According to r2SCAN+SOC, MnAuTe2 in R-3m, #166 has a MCA constant of 4.41 MJ/m³ and a magnetocrystalline energy of 3.1 meV per magnetic atom.
At the r2SCAN+rVV10 level, KYCuBr5 in C2/c, #15 shows a mean net atomic charge of K from Bader analysis of 0.86 e, a mean net atomic charge of Y from Bader analysis of 2.08 e, a mean net atomic charge of Cu from Bader analysis of 0.56 e and a mean net atomic charge of Br from Bader analysis of -0.70 e.
According to r2SCAN meta-GGA, cubic perovskite KZnF3 (at 300 K) has a κ_lat of 3.3 W/m·K, a lattice thermal conductivity without isotope scattering of 3.3 W/m·K, a lattice contribution to the thermal conductivity with 100 nm grains of 3.0 W/m·K, a thermal diffusivity due to phonons of 1.2 mm²/s, a C_V/V of 2.81 MJ/(m³ K) and a heat-capacity-weighted anharmonic phonon linewidth as a percentage of frequency of 6.1. Measurements on it find a thermal conductivity of 5.5 W/(m K) (295 K).
At the r2SCAN meta-GGA level, CaPtGe in Pnma, #62 shows a calculated VBM–CBM gap of 0.00 eV.